Simulation summary

RbTl4F12 [Im-3m] by r2SCAN => free-carrier plasma frequency 2.73 eV, square root of the mean-square Fermi velocity 9.41 ×10⁵ m/s, electrical resistivity times electron MFP 61.9 ×10⁻¹⁶ Ω m²
monoclinic Hg₂KBr₅ [P2₁/m] by r2SCAN+rVV10 => formation energy from the elements -0.88 eV per atom
NiSi(111) (Pnma) on InAs(100) (F-43m) by r2SCAN+rVV10 (remark: this method failed a lab check: work of separation) => ideal work of separation 2.02 J/m^2
Sr2GeSe4 [Ama2] by r2SCAN => lowest q = 0 optical phonon frequency ν_opt (minus sign if imaginary) 32.20 cm-1, average electronic part of the relative permittivity 5.408, mean long-wavelength refractive index 2.325
Tl3RuCl7 [Cm] by r2SCAN+rVV10 => electric field gradient Vzz at Ru 18.0 ×10²¹ V/m², electric field gradient asymmetry η at the ruthenium nucleus 0.36, magnitude of the Ru quadrupole coupling constant 200 MHz, max. NQR freq. (Ru) 58.6 MHz
orthorhombic ZnAgCaBa [Amm2] by r2SCAN => cell volume per atom 31.9 A^3/atom
monoclinic Ir₂O₂F₃ [C2/c] by r2SCAN (remark: metallic, and in good metals electrons carry most of the heat) => B/G ratio 2.64, vl 4.67 km s⁻¹, shear-wave speed cs 2.34 km s⁻¹, mean sound velocity vm 2.63 km s⁻¹, Debye temperature TD 348 K, glass limit of κ_lat 1.0 W/(m K)
monoclinic Ni₃Zn₂O₈(110) surface [C2/m], terminated by O over O and Zn by r2SCAN+U => calculated Eg,surf 0.53 eV
rhombohedral AlLuO₃ [R-3c] by r2SCAN => distance to the convex hull 63 meV/atom, crystal binding energy relative to isolated atoms 6.84 eV per atom, ρ 8.41 g cm⁻³; vs experiment: AlLuO3 (perovskite, Pnma): density = 8.3 g/cm³ (single crystal, Ce-activated)
cubic AlTi₇ [Fm-3m] by r2SCAN => mean Bader effective charge QB of Ti 0.19 e, mean Bader effective charge QB of Al -1.31 e
monoclinic NbAlSc₂O₇(010) surface [Cm], 8.9 Å thick layer by vdW-DF3-opt1 => calculated E_gap 3.79 eV
tetragonal ZnCdSe₂ [P-4m2] by r2SCAN+rVV10 => distance to the convex hull 14 meV/atom, crystal binding energy relative to isolated atoms 2.87 eV per atom, ρ 5.52 g cm⁻³
orthorhombic Pb₂SiS₄ [Ama2] by PET-OMAD-S (machine-learned potential) => cell volume per atom 23.9 A^3/atom; vs experiment: Pb2SiS4 (P21/c): volume = 24.43 Å³/atom (diffraction)
La3NiAl3Ge2 [P-62m] by r2SCAN-L (remark: doubtful: it includes the strain energy of another functional's geometry) => formation energy from the elements -0.70 eV per atom
monoclinic TiAmSiO₅ [Cc] by r2SCAN+U => mean Am Bader volume 18.2 Å^3, mean Ti Bader volume 7.7 Å^3, mean Si Bader volume 2.8 Å^3, mean O Bader volume 13.7 Å^3
orthorhombic SnSi₄ [Imm2] by PET-OMAD-S (machine-learned potential) => formation energy from the elements 0.08 eV per atom